Simulation summary

InGdO3 (R-3c, rhombohedral)
functional: HSE06 hybrid DFT
remark: without LO-TO splitting
highest zone-center phonon frequency: 656 cm⁻¹
experimental value: InGdO3 (P63cm): highest zone-centre phonon = 607 cm⁻¹ (powder, Raman scattering)